First-principles data

[r²SCAN+rVV10] Cs2PdBr4 (P4/mmm): volume per atom = 40.7 Å³/atom
[PBEsol] hcp Mg (P63/mmc): volume per atom = 22.5 Å³/atom [experimental value: volume 23.79 Å³/atom (diffraction)]
[LDA] B2 ScPt (Pm-3m): volume per atom = 16.9 Å³/atom [experimental value: volume 17.48 Å³/atom (diffraction)]
[r2SCAN] EuTh2MgP4 (R-3m): volume per atom = 24.5 Å³/atom
[r²SCAN+rVV10] KTiCl3 (Pnma): volume per atom = 24.8 Å³/atom
[r2SCAN] Ba2PbTiO6 (Fm-3m): volume per atom = 14.1 Å³/atom
[PBE] MoTiN2 (R3m): volume per atom = 12.2 Å³/atom
[LDA] MoPt (Pmma): volume per atom = 14.7 Å³/atom